First-principles data

According to r2SCAN, the manganese tantalum sulfide MnTa₄S₈ [No. 194] has a Cv (T = 50 K) of 57 J/(mol K), a Cv (T = 100 K) of 142 J/(mol K), a Cv (T = 200 K) of 247 J/(mol K), a Cv (T = 298 K) of 285 J/(mol K), a Cv (T = 600 K) of 313 J/(mol K) and a Cv (T = 1000 K) of 320 J/(mol K).

According to r2SCAN, the lithium samarium antimonide Li₃SmSb₂ [No. 164] has a Cv (T = 50 K) of 44.4 J/(mol K), a Cv (T = 100 K) of 85.2 J/(mol K), a Cv (T = 200 K) of 122.4 J/(mol K), a Cv (T = 298 K) of 135.6 J/(mol K), a Cv (T = 600 K) of 145.8 J/(mol K) and a Cv (T = 1000 K) of 148.2 J/(mol K).

At the r2SCAN+rVV10 level, the mercury zinc selenide HgZn₃Se₄ [No. 31] shows a Cv (T = 50 K) of 76.0 J/(mol K), a Cv (T = 100 K) of 139.2 J/(mol K), a Cv (T = 200 K) of 180.0 J/(mol K), a Cv (T = 298 K) of 190.4 J/(mol K), a Cv (T = 600 K) of 196.8 J/(mol K) and a Cv (T = 1000 K) of 198.4 J/(mol K).

According to r2SCAN, B2 ScZn has a Cv (T = 50 K) of 15.6 J/(mol K), a Cv (T = 100 K) of 33.4 J/(mol K), a Cv (T = 200 K) of 44.6 J/(mol K), a Cv (T = 298 K) of 47.4 J/(mol K), a Cv (T = 600 K) of 49.2 J/(mol K) and a Cv (T = 1000 K) of 49.6 J/(mol K).

At the r2SCAN+rVV10 level, CH4LiO3P [P21/c] shows a Cv (T = 50 K) of 22 J/(mol K), a Cv (T = 100 K) of 48 J/(mol K), a Cv (T = 200 K) of 89 J/(mol K), a Cv (T = 298 K) of 118 J/(mol K), a Cv (T = 600 K) of 173 J/(mol K) and a Cv (T = 1000 K) of 205 J/(mol K).

At the r2SCAN level, LaMn₄Al₈ intermetallic [No. 139] shows a Cv (T = 50 K) of 42 J/(mol K), a Cv (T = 100 K) of 148 J/(mol K), a Cv (T = 200 K) of 257 J/(mol K), a Cv (T = 298 K) of 291 J/(mol K), a Cv (T = 600 K) of 316 J/(mol K) and a Cv (T = 1000 K) of 321 J/(mol K).

According to r2SCAN, the strontium manganese nitride Sr₂MnN₃ [No. 64] has a Cv (T = 50 K) of 24.6 J/(mol K), a Cv (T = 100 K) of 60.6 J/(mol K), a Cv (T = 200 K) of 100.2 J/(mol K), a Cv (T = 298 K) of 119.4 J/(mol K), a Cv (T = 600 K) of 139.8 J/(mol K) and a Cv (T = 1000 K) of 145.8 J/(mol K).

According to r2SCAN, the magnesium tin oxide Mg₂SnO₄ [No. 55] has a Cv (T = 50 K) of 10.5 J/(mol K), a Cv (T = 100 K) of 41.3 J/(mol K), a Cv (T = 200 K) of 99.4 J/(mol K), a Cv (T = 298 K) of 130.2 J/(mol K), a Cv (T = 600 K) of 161.0 J/(mol K) and a Cv (T = 1000 K) of 169.4 J/(mol K).

At the r2SCAN level, B2 YbIn shows a Cv (T = 50 K) of 32.0 J/(mol K), a Cv (T = 100 K) of 44.2 J/(mol K), a Cv (T = 200 K) of 48.4 J/(mol K), a Cv (T = 298 K) of 49.2 J/(mol K), a Cv (T = 600 K) of 49.8 J/(mol K) and a Cv (T = 1000 K) of 49.8 J/(mol K).

According to r2SCAN, the barium rhodium boride BaRh₂B₂ [No. 139] has a Cv (T = 50 K) of 28.0 J/(mol K), a Cv (T = 100 K) of 55.5 J/(mol K), a Cv (T = 200 K) of 86.5 J/(mol K), a Cv (T = 298 K) of 102.5 J/(mol K), a Cv (T = 600 K) of 118.0 J/(mol K) and a Cv (T = 1000 K) of 122.0 J/(mol K).

According to r2SCAN, ThFeAsN [P4/nmm] has a Cv (T = 50 K) of 25.2 J/(mol K), a Cv (T = 100 K) of 52.4 J/(mol K), a Cv (T = 200 K) of 77.2 J/(mol K), a Cv (T = 298 K) of 87.2 J/(mol K), a Cv (T = 600 K) of 96.0 J/(mol K) and a Cv (T = 1000 K) of 98.4 J/(mol K).

At the r2SCAN level, Sr₂GeO₄ [No. 70] shows a Cv (T = 50 K) of 29.4 J/(mol K), a Cv (T = 100 K) of 70.7 J/(mol K), a Cv (T = 200 K) of 116.9 J/(mol K), a Cv (T = 298 K) of 139.3 J/(mol K), a Cv (T = 600 K) of 163.1 J/(mol K) and a Cv (T = 1000 K) of 170.1 J/(mol K).

At the r2SCAN+rVV10 level, the barium magnesium phosphide Ba₂MgP₂ [No. 36] shows a Cv (T = 50 K) of 40.5 J/(mol K), a Cv (T = 100 K) of 80.0 J/(mol K), a Cv (T = 200 K) of 109.5 J/(mol K), a Cv (T = 298 K) of 117.5 J/(mol K), a Cv (T = 600 K) of 123.0 J/(mol K) and a Cv (T = 1000 K) of 124.0 J/(mol K).

According to r2SCAN, FeTeS [No. 31] has a Cv (T = 50 K) of 10.2 J/(mol K), a Cv (T = 100 K) of 33.6 J/(mol K), a Cv (T = 200 K) of 58.8 J/(mol K), a Cv (T = 298 K) of 66.6 J/(mol K), a Cv (T = 600 K) of 72.6 J/(mol K) and a Cv (T = 1000 K) of 74.1 J/(mol K).

Experiment gives NdTaO4 (C2/c) a heat capacity of 121.4 J/(mol K) (powder, 298.15 K, adiabatic calorimetry). According to r2SCAN, the neodymium tantalum oxide NdTaO₄ [No. 13] has a Cv (T = 50 K) of 19.2 J/(mol K), a Cv (T = 100 K) of 50.4 J/(mol K), a Cv (T = 200 K) of 92.4 J/(mol K), a Cv (T = 298 K) of 114.6 J/(mol K), a Cv (T = 600 K) of 138.6 J/(mol K) and a Cv (T = 1000 K) of 145.2 J/(mol K).

At the r2SCAN level, the magnesium indium oxide MgIn₂O₄ [No. 91] shows a Cv (T = 50 K) of 18.9 J/(mol K), a Cv (T = 100 K) of 51.8 J/(mol K), a Cv (T = 200 K) of 107.1 J/(mol K), a Cv (T = 298 K) of 135.8 J/(mol K), a Cv (T = 600 K) of 163.1 J/(mol K) and a Cv (T = 1000 K) of 170.1 J/(mol K).

At the r2SCAN level, SrHCl [No. 129] shows a Cv (T = 50 K) of 18.3 J/(mol K), a Cv (T = 100 K) of 36.9 J/(mol K), a Cv (T = 200 K) of 48.0 J/(mol K), a Cv (T = 298 K) of 54.9 J/(mol K), a Cv (T = 600 K) of 66.9 J/(mol K) and a Cv (T = 1000 K) of 71.7 J/(mol K).

At the r2SCAN+rVV10 level, vacancy-ordered double perovskite Rb2PdCl6 [Fm-3m] shows a Cv (T = 50 K) of 88.2 J/(mol K), a Cv (T = 100 K) of 150.3 J/(mol K), a Cv (T = 200 K) of 197.1 J/(mol K), a Cv (T = 298 K) of 210.6 J/(mol K), a Cv (T = 600 K) of 220.5 J/(mol K) and a Cv (T = 1000 K) of 223.2 J/(mol K).

According to r2SCAN, Sr₃Si₂B₆O₁₆ [No. 2] has a Cv (T = 50 K) of 51 J/(mol K), a Cv (T = 100 K) of 143 J/(mol K), a Cv (T = 200 K) of 281 J/(mol K), a Cv (T = 298 K) of 386 J/(mol K), a Cv (T = 600 K) of 556 J/(mol K) and a Cv (T = 1000 K) of 624 J/(mol K).

At the r2SCAN level, IrSb2 [P21/c] shows a Cv (T = 50 K) of 22.5 J/(mol K), a Cv (T = 100 K) of 50.7 J/(mol K), a Cv (T = 200 K) of 67.2 J/(mol K), a Cv (T = 298 K) of 71.4 J/(mol K), a Cv (T = 600 K) of 73.8 J/(mol K) and a Cv (T = 1000 K) of 74.4 J/(mol K).

At the r2SCAN level, the calcium copper aluminum oxide Ca₂CuAlO₅ [No. 46] shows a Cv (T = 50 K) of 16.2 J/(mol K), a Cv (T = 100 K) of 64.8 J/(mol K), a Cv (T = 200 K) of 136.8 J/(mol K), a Cv (T = 298 K) of 172.8 J/(mol K), a Cv (T = 600 K) of 207.9 J/(mol K) and a Cv (T = 1000 K) of 218.7 J/(mol K).

According to r2SCAN+rVV10, K3Fe2Se4 [Pnma] has a Cv (T = 50 K) of 91.8 J/(mol K), a Cv (T = 100 K) of 162.9 J/(mol K), a Cv (T = 200 K) of 204.3 J/(mol K), a Cv (T = 298 K) of 215.1 J/(mol K), a Cv (T = 600 K) of 222.3 J/(mol K) and a Cv (T = 1000 K) of 223.2 J/(mol K).

According to r2SCAN+U, Mg2Mn(PO4)2 [P21/c] has a Cv (T = 50 K) of 26 J/(mol K), a Cv (T = 100 K) of 82 J/(mol K), a Cv (T = 200 K) of 164 J/(mol K), a Cv (T = 298 K) of 213 J/(mol K), a Cv (T = 600 K) of 282 J/(mol K) and a Cv (T = 1000 K) of 307 J/(mol K).

According to r2SCAN+rVV10, Hg(NH₂)Cl [No. 51] has a Cv (T = 50 K) of 31.0 J/(mol K), a Cv (T = 100 K) of 47.5 J/(mol K), a Cv (T = 200 K) of 62.5 J/(mol K), a Cv (T = 298 K) of 73.5 J/(mol K), a Cv (T = 600 K) of 92.5 J/(mol K) and a Cv (T = 1000 K) of 104.0 J/(mol K).

Experiment gives CsHF2 (I4/mcm) a heat capacity of 87.3 J/(mol K) (single crystal, 298 K). At the r2SCAN level, tetragonal CsHF₂ shows a Cv (T = 50 K) of 38.0 J/(mol K), a Cv (T = 100 K) of 56.4 J/(mol K), a Cv (T = 200 K) of 65.6 J/(mol K), a Cv (T = 298 K) of 71.2 J/(mol K), a Cv (T = 600 K) of 84.8 J/(mol K) and a Cv (T = 1000 K) of 92.8 J/(mol K).

In the lab, Li2C2 (Immm) shows a heat capacity of 17 cal/(mol K). At the r2SCAN level, the lithium carbide Li₂C₂ [No. 71] shows a Cv (T = 50 K) of 4.4 J/(mol K), a Cv (T = 100 K) of 24.0 J/(mol K), a Cv (T = 200 K) of 59.2 J/(mol K), a Cv (T = 298 K) of 74.4 J/(mol K), a Cv (T = 600 K) of 88.4 J/(mol K) and a Cv (T = 1000 K) of 94.4 J/(mol K).

At the r2SCAN+rVV10 level, CsHoS2 [R-3m] shows a Cv (T = 50 K) of 36.8 J/(mol K), a Cv (T = 100 K) of 66.4 J/(mol K), a Cv (T = 200 K) of 88.4 J/(mol K), a Cv (T = 298 K) of 94.4 J/(mol K), a Cv (T = 600 K) of 98.4 J/(mol K) and a Cv (T = 1000 K) of 99.2 J/(mol K).

According to r2SCAN+rVV10, the hafnium tin selenide HfSnSe₄ [No. 12] has a Cv (T = 50 K) of 60.6 J/(mol K), a Cv (T = 100 K) of 110.4 J/(mol K), a Cv (T = 200 K) of 137.4 J/(mol K), a Cv (T = 298 K) of 144.0 J/(mol K), a Cv (T = 600 K) of 148.2 J/(mol K) and a Cv (T = 1000 K) of 149.4 J/(mol K).

According to r2SCAN, sodalite-type Mg₄P₆N₁₂S has a Cv (T = 50 K) of 21 J/(mol K), a Cv (T = 100 K) of 94 J/(mol K), a Cv (T = 200 K) of 235 J/(mol K), a Cv (T = 298 K) of 334 J/(mol K), a Cv (T = 600 K) of 478 J/(mol K) and a Cv (T = 1000 K) of 536 J/(mol K).

According to r2SCAN, the gallium vanadium oxide Ga₃VO₇ [No. 160] has a Cv (T = 50 K) of 31 J/(mol K), a Cv (T = 100 K) of 82 J/(mol K), a Cv (T = 200 K) of 158 J/(mol K), a Cv (T = 298 K) of 200 J/(mol K), a Cv (T = 600 K) of 249 J/(mol K) and a Cv (T = 1000 K) of 264 J/(mol K).

At the r2SCAN+U level, CeH₂CP₂O₆ [No. 12] shows a Cv (T = 50 K) of 28 J/(mol K), a Cv (T = 100 K) of 71 J/(mol K), a Cv (T = 200 K) of 131 J/(mol K), a Cv (T = 298 K) of 172 J/(mol K), a Cv (T = 600 K) of 236 J/(mol K) and a Cv (T = 1000 K) of 268 J/(mol K).

According to r2SCAN, β-Lu₂Si₂O₇ has a Cv (T = 50 K) of 31 J/(mol K), a Cv (T = 100 K) of 77 J/(mol K), a Cv (T = 200 K) of 145 J/(mol K), a Cv (T = 298 K) of 187 J/(mol K), a Cv (T = 600 K) of 242 J/(mol K) and a Cv (T = 1000 K) of 262 J/(mol K).